DFT (r2SCAN) run on WMnPt2 (space group P4/mmm, No. 123) finished: unscreened Drude plasma frequency ħω_p = 4.43 eV, minimum principal-axis bare plasma energy ħω_p,min = 3.30 eV, percentage of solar radiation absorbed by an opaque slab = 39 %, luminous transmittance T_lum for a 10 nm thin film = 16 %, width of the hyperbolic region = 0.00 eV, ⟨ε2^inter⟩ (800–2500 nm) = 45
DFT (r2SCAN) run on Au6GaAl2 (space group C2/c, No. 15) finished: N_5d(EF) of Au in states/(eV·Au atom) = 0.081, N_4s(EF) of Ga in states/(eV·Ga atom) = 0.10, N_4p(EF) of Ga in states/(eV·Ga atom) = 0.40, N_3p(EF) of Al in states/(eV·Al atom) = 0.38
DFT (r2SCAN) run on SrCu2Zn3 (space group P6/mmm) finished: incompressibility = 75 GPa
r2SCAN+rVV10 run on Na4Ba3SrTi4Ta4O24 (space group Cm) finished: total magnetic moment per atom = 0.00 Bohr magnetons per atom
r2SCAN+U run on Mg30CoHfO32 (space group P4/mmm) finished: total magnetic moment per atom = 0.05 Bohr magnetons per atom
r2SCAN+U run on CrRuF6 (space group R-3) finished: total magnetic moment per atom = 0.25 Bohr magnetons per atom
DFT (r2SCAN) run on B6Bi (space group R-3m) finished: mean atomic volume = 10.8 Å³/atom
hybrid DFT (HSE06) run on Zn2HgSe2Te (space group Cm, No. 8), under +1.5% shear between [100] and [010] finished: calculated bandgap = 0.29 eV
r2SCAN+SOC run on ZnCo2Se4 (space group Fd-3m, No. 227), hole-type charge carriers (remark: The undoped crystal's own electrons and holes change the coefficient by 10 μV/K or more up to 10¹⁸ per cm³ at 300 K, up to 10²⁰ at 600 K and up to 10²⁰ at 900 K, and the second set's often at heavier doping and lower temperature too. Those values, of which some even have their sign reversed, hang on the gap, and on giving electrons and holes the same relaxation time. r2SCAN usually makes a gap too narrow. HSE06 gives these bands a gap of 0.91 eV) finished: Seebeck coefficient at 900 K and a carrier concentration of 1e+18 cm⁻³ = -122 μV/K, Seebeck coefficient at 900 K and a carrier concentration of 1e+19 cm⁻³ = -99 μV/K, Seebeck coefficient at 900 K and a carrier concentration of 1e+20 cm⁻³ = 98 μV/K, Seebeck coefficient at 900 K and a carrier concentration of 1e+21 cm⁻³ = 141 μV/K
DFT (r2SCAN) run on Ti5B2P (space group I4/mcm, No. 140) finished: mean atomic volume = 12.9 Å³/atom
DFT (r2SCAN) run on Ba2FeTaO6 (space group P4/mmm, No. 123), P4/mmm configuration, 67% heteroatomic pairs (remark: not the ground state) finished: mean atomic volume = 13.5 Å³/atom
perturbation theory (r2SCAN) run on Zn2Ge3O8 (space group P4332) finished: electronic contribution to the dielectric constant as entered in AMSET = 3.7
rMS-RPBEl run on PtSb2 (space group Fm-3m, No. 225) finished: mean atomic volume = 23.6 Å³/atom; vs measured: PtSb2 (Pa-3): volume = 22.28 Å³/atom (diffraction)
hybrid DFT (HSE06) run on a-Al42.86O42.86N14.29, native N interstitial (N_i), avg. over sites (remark: this method missed its lab check in oxides; a learned potential made the glass) finished: vertical defect level above Ev, charge state +1 to 0 = 3.57 eV, EC − Et, vertical transition +1 → 0 = 1.00 eV, vertical defect level above Ev, charge state 0 to +1 = 0.06 eV, EC − Et, vertical transition 0 → +1 = 4.63 eV, vertical defect level above Ev, charge state 0 to -1 = 3.97 eV, EC − Et, vertical transition 0 → -1 = 0.60 eV
DFT (r2SCAN) run on Ti2Ta2Mo (space group C2/m, No. 12) finished: N(EF) = 1.12 per eV per atom
DFT (r2SCAN) run on YIrGe (space group P4/nmm) finished: L* = 76, a* value = -3, CIELAB b* (+ yellow, − blue) = 0.00, chroma in the CIE L*a*b* colour space = 3
r2SCAN+rVV10 with the gap of HSE06, with independent particles run on BaGa2SiS6 (space group P1, No. 1) finished: extinction coefficient κ of the film at a wavelength of 193 nm = 1.49, film n at 193 nm = 2.95
DFT (r2SCAN) run on PrP2 (space group P2_1/c, No. 14) (remark: metallic, and in good metals electrons carry most of the heat) finished: Pugh's ratio B/G = 1.58, vl = 5.38 km/s, shear wave velocity = 3.15 km/s, average sound speed v_avg = 3.50 km/s, θD = 370 K, κL,min = 0.82 W/m·K
DFT (r2SCAN) run on LaRh (space group Pnma, No. 62) finished: L* = 80, a* value = 3, CIELAB b* (+ yellow, − blue) = 1, chroma in the CIE L*a*b* colour space = 3
DFT (r2SCAN) run on AgAl3 (space group P2/c, No. 13) finished: interband imaginary permittivity ε″ at 3 eV = 14, interband imaginary permittivity ε″ at 5 eV = 2.5
hybrid DFT (HSE06) run on BaSrF4 (space group P4/mmm, No. 123) finished: calculated minimum direct energy gap = 8.75 eV, calculated E_gap with SO coupling = 8.52 eV
DFT (r2SCAN) run on Ca2Cu17 (space group R-3m, No. 166) finished: width of the hyperbolic region = 0.00 eV, ⟨ε2^inter⟩ (800–2500 nm) = 35
r2SCAN+U run on Ag3CrBr2F6 (space group P-1) finished: N(EF) = 0.28 per eV per atom
r2SCAN+rVV10 run on RbNa2NpBr6 (space group R3, No. 146) finished: spacing between the uppermost valence band and the next one of like spin = 0.09 eV, E_VBM − E_VBM(opposite spin) = 1.98 eV
DFT-PBEsol run on Cs4Rb4ZnHgBi4 (space group C2/m), at 1.5 GPa (remark: doubtful) finished: harmonic mean of the directional hole effective masses = 0.931 m₀
r2SCAN+SOC run on Sr2ZnWO6 (space group I4/m, No. 87), electrons as charge carriers finished: Seebeck coefficient at 600 K and a carrier concentration of 1e+18 cm⁻³ = -792 μV/K, Seebeck coefficient at 600 K and a carrier concentration of 1e+19 cm⁻³ = -593 μV/K, Seebeck coefficient at 600 K and a carrier concentration of 1e+20 cm⁻³ = -396 μV/K, Seebeck coefficient at 600 K and a carrier concentration of 1e+21 cm⁻³ = -204 μV/K
r2SCAN+rVV10 run on C6H14ClGdN10O7 (space group P-1) finished: electron DOS mass mde = 13 m₀, CB effective density of states at 300 K = 1.2e+21 per cm³, energy of the next same-spin conduction band above the lowest conduction band = 0.01 eV, energy of the opposite-spin conduction band minimum above the CBM = 0.17 eV, effective mass of holes = 21 m₀, valence band DOS mass = 10 m₀
r2SCAN+SOC run on Ca3Sn2O7 (space group Cmc2_1, No. 36), electrons as charge carriers finished: Seebeck coefficient at 300 K and a carrier concentration of 1e+18 cm⁻³ = -391 μV/K, Seebeck coefficient at 300 K and a carrier concentration of 1e+19 cm⁻³ = -202 μV/K, Seebeck coefficient at 300 K and a carrier concentration of 1e+20 cm⁻³ = -64 μV/K
DFT (r2SCAN) run on Ca2BiInO6 (space group R-3, No. 148) finished: Vzz at the Ca nucleus = 4.67 ×10²¹ V/m², asymmetry parameter of the electric field gradient at Ca = 0.00, abs(CQ) for Ca = 4.61 MHz, highest Ca NQR frequency = 0.987 MHz, Vzz at the Bi nucleus = -5.17 ×10²¹ V/m², asymmetry parameter of the electric field gradient at Bi = 0.00
DFT (r2SCAN) run on SrFeZnGa2 (space group P4/mmm, No. 123) finished: mean atomic volume = 20.4 Å³/atom
DFT (r2SCAN) run on Cd4S3Te (space group Cm, No. 8), -1% [100] uniaxial strain finished: lowest zone-center optical phonon frequency (negative if imaginary) = 30.77 cm⁻¹
DFT (r2SCAN) run on Nb3Ag5 (space group C2/m, No. 12) finished: mean atomic volume = 17.6 Å³/atom